## HfPd5 in Cmmm, in the unit cell of VPd5
PBEsol+SOC results
density of states within about 0.2 eV of the Fermi level: 0.462 states/eV per atom

## Rb2NaRuF6 in Fm-3m
DFT (r2SCAN) results
electrons per atom (filled shells, Rb 4p): 6.0
band centre from the valence band top (filled shells, Rb 4p): -10.50 eV
electrons per atom (filled shells, Ru 4d): 6.1
band centre from the valence band top (filled shells, Ru 4d): -2.37 eV
electrons per atom (filled shells, F 2p): 5.7
band centre from the valence band top (filled shells, F 2p): -5.15 eV

## Ba3In2O5F2 in I4/mmm
DFT (r2SCAN) results
mean Bader basin volume (Ba): 24.5 Å³
mean Bader basin volume (In): 11.4 Å³
mean Bader basin volume (O): 14.1 Å³
mean Bader basin volume (F): 16.8 Å³

## Fe6ScGa2Ir3O18 in P-31m
DFT (r2SCAN) results
shear modulus: 66 GPa
Young's modulus: 179 GPa

## Al2Si2O7 in C2/c, Si on Al's site
r²SCAN with HSE06 band edges results
emission width at 300 K (hole capture at charge 0): 1.07 eV

## B2 NiMn in Pm-3m
DFT (r2SCAN) results
lattice constant a: 2.922 Å
density: 7.559 g/cm³
mean distance to the nearest neighbour: 2.531 Å
shortest distance from Ni to its first shell of neighbours: 2.531 Å
longest distance from Ni to its first shell of neighbours: 2.531 Å
expt.: a = 2.98 Å (diffraction)

## CaSc3N in Pm-3m
SCAN results
volume: 21 Å³/atom

## SrCoCmO4 in I4mm
r²SCAN+U shifted to the HSE06 gap results
refractive index at 589 nm (across c): 2.36
refractive index at 589 nm (along c): 2.38

## AgInS2 in R-3m
DFT (r2SCAN) results
thermal expansion at 300 K (a): 14.0 ppm/K
thermal expansion at 300 K (b): 14.0 ppm/K
thermal expansion at 300 K (c): 35.0 ppm/K

## NaScSi2O6 in C2/c, temperature: 600 K
DFT (r2SCAN) results
median free path (heat carriers): 3.3 nm
median speed (heat carriers): 3.5 km/s
median lifetime (heat carriers): 1.0 ps

## CsCdCuSe2 in Cmme, in the unit cell of CsMgCuSe2
hybrid DFT (HSE06) results
theoretical band gap: 2.8 eV

## tetragonal YSi2(001)/BiInO3(100) stack
r²SCAN+rVV10 results
remark: this method failed a lab check: work of separation
work of separation: 1.52 J/m²

## Fe5Cd in Cmmm, in the unit cell of Fe5Zn
DFT (r2SCAN) results
magnetic moment: 2.1 μB/atom

## strontium carbonate(010) surface in P21/m, film 10.1 angstroms in thickness
TPSS results
surface ionization energy: 6.0 eV

## Pb3SeTe2 in Pmmn, (010) surface, 6.4 Å film
hybrid DFT (HSE06) results
surface energy: 0.1 J/m2

## CaMnRh in P4/nmm
DFT (r2SCAN) results
field gradient Vzz (Ca): -0.83 ×10²¹ V/m²
field gradient's asymmetry (Ca): 0.93
quadrupole coupling size (Ca): 0.816 MHz
highest NQR line (Ca): 0.159 MHz
field gradient Vzz (Mn): -0.49 ×10²¹ V/m²
field gradient's asymmetry (Mn): 0.66

## CeOF in P63/mmc
TM results
remark: doubtful: it includes the strain energy of another functional's geometry
formation energy: -3.4 eV/atom

## GaAlAs2 in R-3m
DFT-PBEsol results
volume: 18 Å³/atom

## cubic perovskite strontium manganese trioxide, temperature: 300 K
r²SCAN+U results
median free path (heat carriers): 4.3 nm
median speed (heat carriers): 4.3 km/s
median lifetime (heat carriers): 1.1 ps

## TiNb2Ga2 in P4/mbm
DFT (r2SCAN) results
formation energy: -0.4 eV/atom

## NaMn6(P3O10)(P2O7)2 in P21/m
r²SCAN+U results
elastic constant (C46): 6.7 GPa

## MgPtAl5 in P4/mmm
DFT (LDA) results
volume: 17 Å³/atom

## orthorhombic perovskite barium hafnium sulfide
DFT (r2SCAN) results
percent change of axes for 1 percent of volume (a): 0.36
percent change of axes for 1 percent of volume (b): 0.30
percent change of axes for 1 percent of volume (c): 0.33

## alpha-quartz germanium(IV) oxide in P3221
HSE06+BSE results
binding energy of the lowest direct exciton: 0.836 eV
energy of the lowest bright exciton: 4.564 eV
refractive index at 589 nm with excitons: 1.808
expt.: refractive index 1.735 (quartz)